First-principles data

- rhombohedral Ca3Y intermetallic [R-3m]: r2SCAN meta-GGA nearest-neighbour Ca–Y distance 3.77 angstrom, Ca–Ca nearest-neighbor distance 3.82 angstrom
- trigonal Ta6CN2(0001) [P-31m], terminated by a half-occupied layer of N over 3 Ta: r2SCAN meta-GGA displacement of surface nitrogen atoms away from the middle of the slab -0.32 angstrom
- trigonal K3Mg2ZnF9 (potassium magnesium zinc fluoride) [P-3m1]: r2SCAN meta-GGA ΔE_f -3.3 eV/atom
- CuAlSnSe4 [I-4], (001) surface: r²SCAN+rVV10 surface energy 0.7 J/m^2
- bowieite (rhodium sesquisulfide): SCAN unit-cell parameter a 8.499 angstrom, unit-cell parameter b 5.995 angstrom, c lattice constant 6.151 angstrom; vs expt.: a = 8.462, b = 5.985, c = 6.138 Å (diffraction, on the paper's own axes)
- orthorhombic YIrC2 (yttrium iridium carbide) [Amm2], Ir-193 Moessbauer spectrometry: r2SCAN meta-GGA δ(Ir) relative to metallic Ir 0.35 mm/s
- cubic VFe intermetallic [Fd-3m]: r2SCAN meta-GGA bulk modulus K 140 GPa; vs expt.: VFe (Pm-3m): bulk modulus = 176 GPa (ultrasonic pulse-echo)
- tetragonal Co5Si (cobalt silicide) [P4/mmm]: PET-OMat-S (machine-learned potential) bulk modulus K 198 GPa
- orthorhombic Nd4O4Se3 [Amm2], holes: r²SCAN with spin–orbit coupling Seebeck coefficient α for a doping density of 1e+18/cm³ at 900 K 750 μV/K, Seebeck coefficient α for a doping density of 1e+19/cm³ at 900 K 551 μV/K, Seebeck coefficient α for a doping density of 1e+20/cm³ at 900 K 353 μV/K, Seebeck coefficient α for a doping density of 1e+21/cm³ at 900 K 152 μV/K
- orthorhombic SrZnOTe [Cmc2_1]: HSE06 hybrid DFT calculated band gap E_g 2.8 eV
- CuZn3InS5 [P1], Al on Zn's site, site 1a at 0.0 0.2 0.4, in the growth that favours it most: r²SCAN with HSE06 band edges E_f(q = +1, E_F = E_VBM) -1.00 eV, E_f(q = 0, E_F = E_VBM) 1.15 eV, E_f(q = -1, E_F = E_VBM) 3.55 eV
- cubic YSc3O6 (yttrium scandium oxide) [Ia-3], Mg substituting for Sc: derived from HSE06, and from the study of a defect (r²SCAN, against HSE06's band edges, with one trapped carrier's self-interaction removed) depth of the dopant acceptor level from the nearest band edge 1.07 eV
- Ca2TiNbO6 [P21/m]: r²SCAN+U rms vibrational amplitude of calcium along a single axis at T = 298 K 0.084 angstrom, rms vibrational amplitude of titanium along a single axis at T = 298 K 0.061 angstrom, rms vibrational amplitude of niobium along a single axis at T = 298 K 0.057 angstrom, rms vibrational amplitude of oxygen along a single axis at T = 298 K 0.080 angstrom
- CdZn3S2Te2 [P3m1], As substituting for Te (site 1 of 2), 1 in 8: DFT-LDA (remark: doubtful: the moment doesn't fit the electron count, so bands are partly filled on this k-mesh) total spin magnetic moment of the cell 0.527 μ_B, highest spin magnetic moment among all atomic sites 0.130 μ_B
- anosovite-type tantalum(V) nitride: PBE+D3 (remark: without LO-TO splitting) highest phonon wavenumber at q = 0 (without LO–TO splitting) 885 cm⁻¹; vs expt.: Ta3N5 (orthorhombic Ta3N5, Cmcm): highest zone-centre phonon = 910 cm⁻¹ (film, 300 K, Raman spectroscopy)
- monoclinic Cu2ZnSnSe3Te [Cm], -2.4% biaxial strain parallel to (001): r2SCAN meta-GGA unit-cell parameter a 8.035 angstrom, unit-cell parameter b 7.974 angstrom, c lattice constant 7.195 angstrom, theoretical density 5.859 g/cm³, mean nearest-neighbour distance 2.449 angstrom, shortest center-to-vertex distance in the Zn coordination polyhedron 2.461 angstrom
- trigonal barium zinc oxysulfide [P3m1]: r2SCAN meta-GGA conduction-band effective mass 0.28 m0
- monoclinic Pb3SnS4 (lead tin sulfide) [C2/m]: r²SCAN+rVV10 volume 26 Å³/atom
- orthorhombic CaMg2CrN4 (calcium magnesium chromium nitride) [Pmn2_1], 300 K: r2SCAN meta-GGA cubic-to-harmonic force ratio in percent at classical thermal displacements 15, percentage contribution of four-phonon processes to the scattering of heat-carrying phonons 4, percentage contribution of tunneling to thermal conductivity 3
- monoclinic La6AgAu3 intermetallic [P2_1/m]: r2SCAN meta-GGA partial DOS of La 5d states at E_F per eV and La atom 0.96, partial DOS of La 4f states at E_F per eV and La atom 0.12, partial DOS of Ag 4d states at E_F per eV and Ag atom 0.057, partial DOS of Au 5d states at E_F per eV and Au atom 0.065
- β-silicon nitride [P6_3/m], complex formed by a Si-site vacancy and an O interstitial defect: r2SCAN meta-GGA (remark: v_Si–O_i(-1) can rearrange into a lower defect; v_Si–O_i can rearrange into a lower defect; v_Si can rearrange into a lower defect) pair binding energy (V(Si)^{-} + O(i)^{0} -> (V(Si)–O(i))^{-}, positive means attraction) 2.21 eV
- Y2GeBr2 [P-3m1]: r²SCAN+rVV10 average Y Bader charge 1.82 e, average Ge Bader charge -2.11 e, average Br Bader charge -0.77 e
- orthorhombic Ba2CoF6 (barium cobalt fluoride) [Cmce]: r²SCAN+U root-mean-square displacement of barium atoms along a at 298 K 0.094 angstrom, rms displacement of Ba along the b axis at 298 K 0.098 angstrom, rms displacement of Ba along c at 298 K 0.089 angstrom, root-mean-square displacement of cobalt atoms along a at 298 K 0.094 angstrom, rms displacement of Co along the b axis at 298 K 0.085 angstrom, rms displacement of Co along c at 298 K 0.090 angstrom
- orthorhombic CaGa2Al4 intermetallic [Cmmm]: r2SCAN meta-GGA absolute value of the nuclear quadrupole coupling constant of gallium 5.88 MHz, Ga NQR frequency ν_NQR (highest line) 2.98 MHz
- GeBiSbTe4, atomically thin sheet, ε_biax = +3.6% in plane: r2SCAN meta-GGA (remark: doubtful) E_vac − E_VBM 5.6 eV
- Ca2ScHfP4 [P2/m]: r2SCAN meta-GGA volume 21 Å³/atom
- hexagonal ordered VTe0.5Se1.5 [P-6m2]: r²SCAN+rVV10 μ_0M_s 0.001 T, spin polarization P at the Fermi energy -73 %
- Ca(BF4)2 [C2/c]: r2SCAN meta-GGA principal component of the electric field gradient at the calcium site -0.88 ×10²¹ V/m², Ca-site field-gradient asymmetry parameter 0.32, absolute value of the nuclear quadrupole coupling constant of calcium 0.865 MHz, Ca NQR frequency ν_NQR (highest line) 0.183 MHz, principal component of the electric field gradient at the boron site -0.076 ×10²¹ V/m², B-site field-gradient asymmetry parameter 0.45
- orthorhombic SrCaZnP2 (strontium calcium zinc phosphide) [Cmc2_1], Ca on the Sr site, under the most favorable growth conditions for the defect: r²SCAN with HSE06 band edges formation energy with the Fermi level at midgap 0.08 eV
- orthorhombic ordered Mg0.25Cd0.75Te [Pmm2], under +3.6% shear between [001] and [010]: HSE06 hybrid DFT lowest q = 0 optical phonon frequency ν_opt (minus sign if imaginary) 35.23 cm⁻¹
- monoclinic ZnNiP4O12 [C2/c]: r²SCAN+U occupation n_2p per O atom 5.1, mean energy of the filled oxygen 2p states measured from the valence band edge -3.26 eV
- monoclinic Ba2Cu2PuS5 (barium copper plutonium sulfide) [C2/m]: r2SCAN meta-GGA average Ba Bader charge 1.49 e, average Cu Bader charge 0.48 e, average Pu Bader charge 1.88 e, average S Bader charge -1.16 e